Calculated properties

crystal; symmetry; method; result; experiment
Ca1 Ni1 P2; #119; r2SCAN; "energy above the hull (EAH) 94 meV atom⁻¹; cohesive energy Ec 4.22 eV/atom; DOS(EF) 0.52 per eV per atom; γ_band 4.92 mJ/(mol K²); theoretical density 3.93 g cm⁻³"; -
Ag5 Al5 Sr2; #47; r2SCAN, harmonic; "r2SCAN ratio of the top to the bottom of the first phonon gap (1 if gapless) 1.05; zero-point energy (ZPE) calculated with r2SCAN 27.8 meV atom⁻¹; r2SCAN vibrational entropy at 298 K 442 J/(mol K)"; -
Al1 Pd5 Y1; #123; r2SCAN; "energy above the hull (EAH) 75 meV atom⁻¹; cohesive energy Ec 4.81 eV/atom; DOS(EF) 0.28 per eV per atom; γ_band 4.55 mJ/(mol K²); theoretical density 9.17 g cm⁻³"; -
germanium-III (Ge); -; r2SCAN, harmonic, at constant volume; Cv (r2SCAN, harmonic, T = 298 K) 23.3 J/(mol K); Ge (diamond, Fd-3m): heat capacity = 23.4 J/(mol K) (298 K)
MoN; Pnma; PBEsol+DMFT; Sommerfeld constant 1.960 mJ/(mol K²); -
HfCoGa2; I4mm; r2SCAN; "energy above the hull (EAH) 0.0 meV atom⁻¹; cohesive energy Ec 4.67 eV/atom; DOS(EF) 0.41 per eV per atom; γ_band 3.84 mJ/(mol K²); theoretical density 10.54 g cm⁻³; ΔEf with SOC -0.479 eV/atom"; -
Ba1 Cs2 Np1 O6; #225; r2SCAN; "energy above the hull (EAH) 92 meV atom⁻¹; cohesive energy Ec 4.91 eV/atom; DOS(EF) 0.85 per eV per atom; γ_band 20.0 mJ/(mol K²); theoretical density 6.17 g cm⁻³; ΔEf with SOC -2.506 eV/atom"; -
La1 Mg1 Si1; #139; r2SCAN; "energy above the hull (EAH) 24 meV atom⁻¹; cohesive energy Ec 4.02 eV/atom; DOS(EF) 0.41 per eV per atom; γ_band 2.88 mJ/(mol K²); theoretical density 4.25 g cm⁻³"; -
Cd1 Mg3 O4; #31; r2SCAN; "S_vib(50 K) 9.6 J/(mol K); S_vib(100 K) 33.6 J/(mol K); S_vib(200 K) 90.4 J/(mol K); S_vib(298 K) 144.0 J/(mol K); S_vib(600 K) 263.2 J/(mol K); S_vib(1000 K) 360.8 J/(mol K)"; -
Ga1 Ni2 Sc1; #63; PBEsol+DMFT; Sommerfeld constant 6.048 mJ/(mol K²); -
Ag3 S2; #43; r2SCAN; "energy above the hull (EAH) 69 meV atom⁻¹; cohesive energy Ec 2.95 eV/atom; DOS(EF) 0.47 per eV per atom; γ_band 5.60 mJ/(mol K²); theoretical density 6.36 g cm⁻³"; -
C14 Laves phase UNi2; -; r2SCAN; "energy above the hull (EAH) 30 meV atom⁻¹; DOS(EF) 0.96 per eV per atom; γ_band 6.78 mJ/(mol K²); theoretical density 13.78 g cm⁻³; ΔEf with SOC -0.273 eV/atom"; Sommerfeld coefficient = 84.9 mJ/(mol K²) (hexagonal Laves, low-temperature specific heat), density = 13.46 g/cm³ (C14), formation enthalpy = -0.3927 eV/atom (295 K, solution calorimetry in liquid aluminium)